DFT results

WMoCSi (space group P3m1)
functional: WC
volume: 12.5 Å³/atom

Ag2HgSiSe4 (space group I-42m)
functional: HSE06+D3
volume: 24.7 Å³/atom

LaAlS3 (space group Cmcm), no spin
functional: PBE
volume: 20.5 Å³/atom

In3GaAl2Sb6 (space group P3m1), -1% biaxial strain in the (11-20) plane
functional: PBEsol
volume: 31.2 Å³/atom

YGaN2 (space group P3m1)
functional: PET-OMat-S (machine-learned potential)
volume: 15.2 Å³/atom

TiVH3 (space group Pmm2)
functional: r2SCAN
volume: 7.7 Å³/atom

ScIn(AsO4)2 (space group P2_1/c)
functional: r2SCAN
volume: 13.2 Å³/atom

BaMg5As4 (space group I-4m2)
functional: HSEsol
volume: 24.4 Å³/atom

MgPb3Se4 (space group Pm-3m)
functional: SCAN
volume: 27.4 Å³/atom

LiV2B6 (space group P6/mmm)
functional: PBE
volume: 8.3 Å³/atom

Rb2PbThF8 (space group Pm)
functional: r2SCAN
volume: 17.3 Å³/atom

AgSbP14 (space group Pnma)
functional: r2SCAN
volume: 22.3 Å³/atom

Be7BP3 (space group Amm2)
functional: r2SCAN
volume: 11.1 Å³/atom

Rb7Ba2Ni (space group C2/m)
functional: r2SCAN
volume: 77.7 Å³/atom

Sr2BiI (space group R-3m)
functional: r2SCAN
volume: 41.3 Å³/atom

La3CoN (space group Pnma)
functional: r2SCAN
volume: 23.6 Å³/atom

Cu2Se (space group P4_32_12)
functional: r2SCAN+rVV10
volume: 16.1 Å³/atom
observed: Cu2Se (F-43m): volume = 16.60 Å³/atom (diffraction)

hcp Tc
functional: PET-OMAD-S (machine-learned potential)
volume: 14.0 Å³/atom
observed: volume = 14.30 Å³/atom (diffraction)

α-NaSbS2
functional: rev-vdW-DF2
volume: 23.8 Å³/atom
observed: NaSbS2 (P-1): volume = 23.95 Å³/atom (diffraction)

CuGeP2 (space group I-42d)
functional: LDA
volume: 17.9 Å³/atom

YZrSb (space group I4/mmm)
functional: r2SCAN+rVV10
volume: 25.2 Å³/atom

BeFe4S5 (space group P4/n)
functional: r2SCAN+rVV10
volume: 18.1 Å³/atom

Ag (space group Fm-3m), at 15 GPa
functional: PBE+D3(BJ)
volume: 15.2 Å³/atom
observed: Ag (Fm-3m) at ambient pressure: volume = 17.06 Å³/atom (diffraction)

TiNb10Cu (space group P4mm)
functional: r2SCAN
volume: 17.4 Å³/atom